Computed values

Crystal  Space group  System  Functional  Remark  Result  experimental value
film of cubic Au(100) on trigonal SrZn2P2(0001)  -  -  r²SCAN+rVV10  -  minimum distance across the interface d_min 2.53 Å; potential step due to the interface dipole 0.84 eV  -
CuP2Se  Pbca  N on the Se site (NSe)  hybrid DFT (HSE06)  -  trap level E_t − E_v (0/-) 0.64 eV; trap depth E_c − E_t (0/-) 0.82 eV  -
Sn2LaSb2  Cmcm  -  r²SCAN+rVV10  -  electronic density of states at the Fermi level N(E_F) 0.32 per eV per atom  -
Zn12Pd5Ba2  R-3m  -  DFT (r2SCAN)  -  volume-specific absorption cross-section σ_abs/V of a small sphere in H₂O (400–700 nm) 23 μm²/μm³; volume-specific absorption cross-section σ_abs/V of a small sphere in H₂O (700–1350 nm) 3.8 μm²/μm³  -
Ra2FeSbO6  Fm-3m  -  r²SCAN+U  -  V/N 14 Å3/atom  -
zincblende InSb  -  -  hybrid DFT (HSE06)  doubtful: it includes the strain energy of another functional's geometry  E_f -0.2 eV atom⁻¹  formation enthalpy = -30.5 kJ/mol
BiHgAs  -  (11-20) film, with a thickness of about 8 Å  hybrid DFT (HSE06)  doubtful: this k-mesh is coarse for a metal  ionization potential 4.6 eV  -
SnRh2La2  Immm  -  DFT (r2SCAN)  -  E_f -0.8 eV atom⁻¹  -
Ag3SbO4  P4122  electrons  r²SCAN with spin–orbit coupling  The undoped crystal's own electrons and holes change the coefficient by 10 μV/K or more up to 10¹⁸ per cm³ at 300 K, up to 10¹⁹ at 600 K and up to 10¹⁹ at 900 K, and the second set's often at heavier doping and lower temperature too. Those values hang on the gap, and on giving electrons and holes the same relaxation time. r2SCAN usually makes a gap too narrow. HSE06 gives these bands a gap of 1.04 eV  S (900 K, doping 1e+18 cm⁻³) -161 uV/K; S (900 K, doping 1e+19 cm⁻³) -163 uV/K; S (900 K, doping 1e+20 cm⁻³) -134 uV/K  -
GaAlV4  Cmmm  -  DFT (r2SCAN)  -  density 5.991 g cm⁻³; mean distance to the closest neighbouring atom 2.565 Å; average distance from Ga to its 10 nearest neighbors 2.703 Å; average distance from Al to its 10 nearest neighbors 2.702 Å  -
Pd2La  P6/mmm  -  DFT (r2SCAN)  -  bare plasma frequency ω_pl 4.10 eV; √⟨v_F²⟩ 5.25 ×10⁵ m/s; resistivity–mean free path product (ρλ) 16.4 ×10⁻¹⁶ Ω m²; minimum plasma frequency 3.44 eV; largest principal plasma frequency 4.39 eV; resistivity–mean free path product along the best axis 13.4 ×10⁻¹⁶ Ω m²  -
Ni3Mn2Ge  R-3m  -  DFT (r2SCAN)  -  volume-specific absorption cross-section σ_abs/V of a small sphere in H₂O (400–700 nm) 15 μm²/μm³; volume-specific absorption cross-section σ_abs/V of a small sphere in H₂O (700–1350 nm) 4.4 μm²/μm³  -
K2ZnN4H8  P2_1/c  -  hybrid DFT (HSE06)  -  computed bandgap 3.7 eV  -
Sn2Si2CGe3  Amm2  uniaxial [001] strain of -1.5%  DFT (r2SCAN)  -  V/N 21 Å3/atom  -
SnI4O12  P-1  N on the O site (NO), Wyckoff position 2i (0.21, 0.06, 0.2)  hybrid DFT (HSE06)  -  trap level E_t − E_v (0/-) 1.87 eV; trap depth E_c − E_t (0/-) 2.33 eV  -
PbAlBa6Sb  P-6  -  PET-OMat-S (machine-learned potential)  -  bulk elastic modulus 20 GPa  -